Q: What does PBEsol give for half-Heusler PtSbSc?
A: The lowest zone-centre optic mode frequency (negative when imaginary) is 157.9 1/cm, the Tr(κL)/3 at 300 K is 13.29 W m⁻¹ K⁻¹ and the orientation-averaged phonon thermal conductivity at 300 K for isotopically pure material is 13.38 W m⁻¹ K⁻¹.

Task: estimate the r2SCAN result for AsCuF5 (P2_1).
Answer: calculated density 3.87 g/cm^3, energy above the lowest-energy combination of other phases 22 meV per atom and E_coh per atom 3.66 eV per atom

Task: estimate the PBEsol+DMFT at 600 K result for AgNi2O4 (P2/m) (double counting: following, kelvin: 600).
Answer: proportion of states on the magnetic ions at the poorer edge of the DMFT band gap, defined as 0 if the gap is absent or set by a broad band 0.0 %

Task: estimate the r2SCAN result for I5Ni3Te (P31m).
Answer: net magnetic moment μ 0.00 μ_B/atom

As measured, unstrained B6O (R-3m) has a volume of 7.37 Å³/atom (diffraction).
Task: estimate the PET-OMAD-S (machine-learned potential) result for B6O (R-3m) (-1% biaxial strain in the (0001) plane).
Answer: average volume per atom 7.2 Å3/atom

Q: What does r2SCAN+rVV10 give for Ca4Sb2O (P21/m)?
A: The net magnetic moment μ is 0.00 μ_B/atom.

Q: What does r2SCAN give for Gd2PdRu (Fm-3m)?
A: The net magnetic moment μ is 3.54 μ_B/atom.

Task: estimate the r2SCAN+rVV10 result for full-Heusler MnRh2Ti.
Answer: average volume per atom 14.2 Å3/atom

Q: What does WC give for AlAsGa2P2 (I-4m2)?
A: The calculated band gap is 1.32 eV.

Task: estimate the r2SCAN+rVV10 result for HgS2Ta (P6_3/mmc).
Answer: ωp,mid/ωp,max (principal values) 1

Q: What does PW91 give for CdCsH3 (Pm-3m)?
A: The average volume per atom is 16.1 Å3/atom.

Task: estimate the HSE06 result for CdFHTe (P6cc).
Answer: calculated minimum vertical gap between the valence and conduction bands 1.64 eV and bandgap calculated with spin–orbit coupling (SOC) 1.38 eV

Q: What does r2SCAN+U give for ZnMn2MoO6 (R3)?
A: The enthalpy of formation is -1.94 eV per atom.

Q: What does r2SCAN give for Pr2Pt2Sc (Immm)?
A: The enthalpy of formation is -1.01 eV per atom.

Q: What does r2SCAN+rVV10 give for VOF2·H2O (Pc)?
A: The net magnetic moment μ is 0.00 μ_B/atom.

Q: What does r2SCAN+rVV10 give for MgPuO2(OH)4·2H2O (P1) (remark: the magnetic order is undecided)?
A: The ferromagnetic stabilization energy relative to the lowest competing magnetic order is 0.0 meV per magnetic atom.

Task: estimate the r2SCAN result for La2Ni2Y (R-3) (no spin).
Answer: enthalpy of formation -0.24 eV per atom

Q: What does PET-MAD-S 1.6+D3(BJ) (machine-learned potential) give for a two-dimensional structure of BiCdClO2 (P2_1/m) (1 layer)?
A: The energy of cleavage is 0.96 J m-2.

Task: estimate the r2SCAN result for IrLi4Pt3 (P-6m2).
Answer: calculated density 12.39 g/cm^3, energy above the lowest-energy combination of other phases 10 meV per atom, E_coh per atom 4.35 eV per atom and density of states at the Fermi level 0.39 per eV per atom

Q: What does optB88-vdW give for As2BGa2Sb (I-4m2) (remark: without LO-TO splitting)?
A: The ω_max(Γ) is 529 1/cm.

Q: What does r2SCAN give for HfZr2N3 (P-3m1)?
A: The phonon-induced electrical resistivity parallel to the basal plane at 300 K is 16.92 uOhm cm, the phonon-induced electrical resistivity in the c direction at 300 K is 18.01 uOhm cm, the EPC constant λ is 0.872 and the electron MFP at 300 K is 4.514 nm.

Q: What does DD-r2SCANH with spin-orbit coupling give for LiNbO6W (R3)?
A: The calculated band gap is 4.89 eV.

Task: estimate the r2SCAN result for BSnZr2 (P6_3/mmc).
Answer: enthalpy of formation -0.67 eV per atom

Task: estimate the DD-r2SCANH with spin-orbit coupling result for NbBr4 (niobium tetrabromide) (C2/m).
Answer: excess of the smallest direct bandgap over the fundamental bandgap at the DD-r2SCANH level 0.04 eV

Task: estimate the PBEsol result for Ca4O3S (Pm-3m).
Answer: calculated density 3.082 g/cm^3, mean nearest-neighbour (NN) spacing 2.530 Å, unit-cell edge length a 5.060 Å, mean bond length at the O site for 6-fold coordination 2.530 Å and mean bond length at the S site for 6-fold coordination 2.530 Å

Task: estimate the r2SCAN result for RaSn2 (P-3m1).
Answer: average volume per atom 41.5 Å3/atom

Task: estimate the PBE result for ReAlSi (I4mm).
Answer: average volume per atom 13.7 Å3/atom

Q: What does r2SCAN give for TaNbC (P-3m1) (2 + 2 superlattice)?
A: The compression modulus is 252 GPa.

In the lab, Sn (I41/amd) shows a highest zone-centre phonon of 132.5 cm⁻¹ (β-Sn, Γ5 mode, neutron scattering).
Task: estimate the GFN1-xTB (tight binding) result for beta-tin (I4_1/amd) (remark: without LO-TO splitting).
Answer: ω_max(Γ) 207 1/cm

Task: estimate the optB86b-vdW result for TlOCl (thallium oxychloride) (R-3m).
Answer: energy of exfoliation 17.4 meV/Å² and E_vac − E_CBM of the isolated layer 6.96 eV

Experiment gives MgTiO3 (R-3) at ambient pressure a volume of 10.25 Å³/atom (diffraction).
Task: estimate the PET-MAD-S 1.6 (machine-learned potential) result for geikielite (MgTiO3) (R-3) (at 5 GPa).
Answer: average volume per atom 9.9 Å3/atom

Task: estimate the the Bethe-Salpeter equation (on r2SCAN's bands) result for InOCl (Pmmn).
Answer: BSE binding energy of the lowest singlet exciton 0.455 eV, energy of the first bright exciton relative to the lowest singlet exciton 0.000 meV, first bright exciton's total oscillator strength 0.26 per nm³, first bright exciton's oscillator strength in its most strongly absorbed polarisation 0.8 per nm³ and exciton singlet–triplet splitting 72.4 meV